We ran SCAN on BTaO4 (F-43m) (remark: doubtful) and found that its direction-averaged hole mass m_h (harmonic mean) is 1.884 m_0.
When ZnK2GeSe4 (P4/nbm, no. 125) is calculated with DFT (r2SCAN), the direction-averaged hole mass m_h (harmonic mean) is 0.973 m_0.
We ran r2SCAN+rVV10 on SrSe3 (Aea2) and found that its electron effective mass is 0.51 m_0.
When a vacancy on the N sublattice in magnesium tin nitride (MgSnN2) (Pna21, no. 33) (4a site at x = 0.09, y = 0.13, z = 0.38, in equilibrium with the competing phases the host would decompose into) is calculated with r2SCAN with HSE06 band edges, the defect formation energy E^f for a mid-gap Fermi level is 0.75 eV.
When Sr4B2O6BrCl (P3m1, no. 156) (at the lattice parameters of Ba4B2O6BrCl) is calculated with r2SCAN+D3(BJ)-ATM, the static dielectric constant κ is 13.3.
We ran DFT (r2SCAN) on Mo2BaTeO9 (P21, no. 4) (calculated at 300 K) and found that its frequency ω at which the normalized cumulative κ_L of 100 nm grains reaches 50% is 44 cm^-1 and its frequency ω at which the normalized cumulative κ_L of 100 nm grains reaches 90% is 334 cm^-1.
We ran DFT (r2SCAN) on TiAl3Na2Cs3F18 (Cm, no. 8) and found that its volumetric mass density is 3.20 g/cc, its E_hull (compound itself excluded from the hull) is 40 meV/atom and its cohesive energy is 4.88 eV per atom.
We ran DFT (r2SCAN) on GaSc6As2 (P-62m, no. 189) and found that its unscreened Drude plasma frequency ħω_p is 1.75 eV, its unscreened plasma energy (minimum over polarisation directions) is 1.43 eV, its energy of the lowest plasmon mode is 15.55 eV, its solar energy absorption of an opaque layer is 55 %, its daylight transmittance of a 10 nm film is 31 % and its width of the hyperbolic region is 0.00 eV.
We ran r2SCAN+rVV10 on LiOH(001) [P4/nmm] with an Ir(100) [Fm-3m] overlayer and found that its minimum atom–atom distance between film and substrate is 2.12 angstrom and its interface dipole is 3.05 eV.
When Au2Pd9Y (P4/mmm, no. 123) is calculated with DFT (r2SCAN), the volume is 16.1 Å³/atom.
When ZnAu2Ti (P4/mmm, no. 123) is calculated with DFT (r2SCAN), the ΔH_f is -0.38 eV per atom.
We ran DFT (r2SCAN) on Pd4TiHf (C2/m, no. 12) and found that its unscreened Drude plasma frequency ħω_p is 4.41 eV, its unscreened plasma energy (minimum over polarisation directions) is 3.77 eV, its energy of the lowest plasmon mode is 10.86 eV, its solar energy absorption of an opaque layer is 49 %, its daylight transmittance of a 10 nm film is 27 % and its width of the hyperbolic region is 0.00 eV.
When CsPaBr4 (C2/m) is calculated with r2SCAN+rVV10, the effective mass of holes in the c direction is 10 m_0.
When SnMg2GeP4 (I-4, no. 82) is calculated with DFT (r2SCAN), the electron-phonon contribution to the band gap temperature coefficient at 300 K (fixed lattice) is -0.48 meV/K, the electron-phonon zero-point renormalization of the band gap (fixed lattice) is -97 meV and the phonon-induced band gap shift at 300 K (fixed lattice, including zero-point motion) is -191 meV.
When chromium titanium aluminium carbide (TiCr2AlC2) (P63/mmc, no. 194) is calculated with DFT (PBEsol), the a-axis lattice constant is 2.882 angstrom, the lattice constant c is 17.68 angstrom, the volumetric mass density is 5.300 g/cc, the average nearest-neighbor distance is 2.096 angstrom, the shortest Al–neighbor distance in the first coordination shell is 2.670 angstrom and the longest Al–X distance (X = first-shell neighbor) is 2.882 angstrom. When it is measured, a = 2.926, c = 17.867 Å (295 K, powder X-ray diffraction) and the density is 5.04 g/cm³ (ceramic).
When amorphous Al58Ge35B7 oxide is calculated with DFT (r2SCAN) (remark: a learned potential made the glass), the DC dielectric constant is 9.313.
When InHg2AgS4 (I-42m, no. 121) (+1% axial strain in the [001] direction) is calculated with r2SCANh, the volume is 25.2 Å³/atom.
We ran DFT-LDA on Sn5C (P3m1) and found that its lowest zone-center optical phonon frequency (negative if imaginary) is 33.43 cm^-1.
When ScBi2YO6 (R3, no. 146) is calculated with DFT (r2SCAN) (remark: signs depend on the cell's orientation), the ionic part of the EO coefficient r33 is -11.7 pm/V, the ionic part of the EO coefficient r13 is -9.95 pm/V, the ionic part of the EO coefficient r51 is -9.13 pm/V, the ionic part of the EO coefficient r22 is -4.52 pm/V, the ionic part of the EO coefficient r41 is -1.10 pm/V and the ionic part of the EO coefficient r11 is -0.82 pm/V.
When corundum-type gallium sesquioxide (calculated at 300 K) is calculated with DFT (r2SCAN), the lattice thermal conductivity is 15 W/(m K), the isotopically pure lattice thermal conductivity is 15 W/(m K), the κ_L at 100 nm grain size is 8.9 W/(m K), the thermal diffusivity of the lattice is 4.8 mm²/s, the isochoric heat capacity per unit volume is 3.18 MJ/(m³ K) and the C_v-weighted anharmonic phonon linewidth as % of frequency is 2.0. In experiments on Ga2O3 (β, C2/m), the thermal conductivity is 21 W/(m K).
When Mg6La2Ca (P6/mmm, no. 191) is calculated with DFT (r2SCAN), the shear modulus of elasticity is 20.7 GPa, the E is 51.1 GPa, the Poisson's ratio σ is 0.23, the volumetric mass density is 2.98 g/cc, the bulk modulus is 30.9 GPa and the universal anisotropy factor A_U is 0.68.
When Ti2MgCaO6 (C2/c, no. 15) is calculated with DFT (r2SCAN), the calculated band gap is 4.17 eV.
When Pt3PdFe2 (Fddd, no. 70) is calculated with DFT (r2SCAN), the 3d orbital population per Fe atom (occupied states) is 6.4, the occupied Fe 3d band center relative to the Fermi level is -3.63 eV, the 4d orbital population per Pd atom (occupied states) is 9.3, the occupied Pd 4d band center relative to the Fermi level is -3.31 eV, the 5d orbital population per Pt atom (occupied states) is 9.0 and the occupied Pt 5d band center relative to the Fermi level is -3.53 eV.
We ran DFT (r2SCAN) on Ta4Ca5O15 (P-3c1, no. 165) and found that its elastic stiffness constant C11 is 276 GPa, its elastic stiffness constant C12 is 107 GPa, its elastic stiffness constant C13 is 100 GPa, its elastic stiffness constant C33 is 228 GPa, its elastic stiffness constant C44 is 64.2 GPa and its elastic stiffness constant C14 is 4.2 GPa.